DFT results

molybdenum (Mo), at 10 GPa
functional: LDA
volume: 14.7 Å³ per atom
experiment: Mo (Im-3m) at ambient pressure: volume = 15.58 Å³/atom (diffraction)

AlCsGeS4 in I222, No. 23
functional: PBEsol
volume: 30.4 Å³ per atom

antiperovskite Ti3InC in Pm-3m
functional: r²SCAN
volume: 15.2 Å³ per atom

silver aluminum telluride (AgAlTe2) in Pmc21, No. 26
functional: PBE
volume: 31.4 Å³ per atom
experiment: AgAlTe2 (I-42d): volume = 29.31 Å³/atom (diffraction)

AgAuPS3 in C2
functional: r²SCAN+D4
volume: 21.9 Å³ per atom

IrY2Ge6 in Amm2, No. 38
functional: r²SCAN
volume: 20.1 Å³ per atom

ZnO in F-43m, +1.2% biaxial strain in the (001) plane
functional: PBE
volume: 12.4 Å³ per atom
experiment: unstrained ZnO (P63mc): volume = 11.90 Å³/atom (293 K, diffraction)

V2ScMgO6 in P1, No. 1
functional: r²SCAN+U
volume: 10.3 Å³ per atom

VSiO3 in R-3, No. 148
functional: r²SCAN
volume: 9.1 Å³ per atom

technetium tribromide (TcBr3) in P63/mcm, No. 193
functional: r²SCAN+rVV10
volume: 27.7 Å³ per atom
experiment: TcBr3 (Pmmn): volume = 26.39 Å³/atom (149 K, diffraction)

matlockite-type bismuth oxybromide
functional: r²SCAN+D4
volume: 21.2 Å³ per atom
experiment: volume = 20.64 Å³/atom (diffraction)

ZrCuSiAs-type ZnLaAsO
functional: r²SCAN
volume: 19.1 Å³ per atom

Fe2HgOF5 in I-4m2, No. 119
functional: r²SCAN+U
volume: 15.8 Å³ per atom

CsIBr in I4/mmm
functional: r²SCAN+rVV10
volume: 47.0 Å³ per atom

SrN2O4 in P-1, No. 2
functional: HSE06
volume: 17.4 Å³ per atom

alpha-tin in Fd-3m, No. 227, at 2 GPa
functional: r²SCAN
volume: 33.9 Å³ per atom
experiment: Sn (Fd-3m) at ambient pressure: volume = 34.19 Å³/atom (diffraction)

AgSb2S3Br in P21/m, No. 11
functional: r²SCAN+rVV10
volume: 24.6 Å³ per atom

germanium (Ge), -1.5% biaxial strain in the (001) plane
functional: GFN1-xTB (tight binding)
volume: 24.0 Å³ per atom
experiment: unstrained Ge (Fd-3m): volume = 22.64 Å³/atom (298 K, diffraction)

AlGa2Sb3 in P3m1, No. 156
functional: LDA
volume: 27.9 Å³ per atom

NiMoP2 in P63/mmc, No. 194
functional: r²SCAN
volume: 13.7 Å³ per atom

RhSbAs in P213, No. 198
functional: PBE
volume: 20.1 Å³ per atom

Lu3Ru2Ge3 in Cmcm
functional: r²SCAN
volume: 18.9 Å³ per atom

CaAl2Si2-type Mg2BaAs2
functional: PBEsol
volume: 26.4 Å³ per atom

ZnBeLi5Ge2 in P3m1, No. 156
functional: r²SCAN
volume: 13.4 Å³ per atom

RbO in P63/mmc
functional: rev-vdW-DF2
volume: 20.9 Å³ per atom

Hf2Hg in I4/mmm
functional: r²SCAN
volume: 21.5 Å³ per atom

hexagonal lithium phosphide, +1% biaxial strain in the (11-20) plane
functional: PBEsol
volume: 14.6 Å³ per atom
experiment: unstrained Li3P (P63/mmc): volume = 14.63 Å³/atom (167 K, diffraction)

Ta4HoC5 in I4/m, No. 87
functional: r²SCAN
volume: 11.8 Å³ per atom

Cu2CaSr2 in R-3m, No. 166
functional: r²SCAN+rVV10
volume: 33.6 Å³ per atom

lithium tin trichloride (LiSnCl3) in R-3, No. 148
functional: PBE
volume: 26.3 Å³ per atom

MnUSbN in P4/nmm, No. 129
functional: r²SCAN
volume: 19.6 Å³ per atom

PtGeTe in Pca21, No. 29
functional: r²SCAN+D4
volume: 20.7 Å³ per atom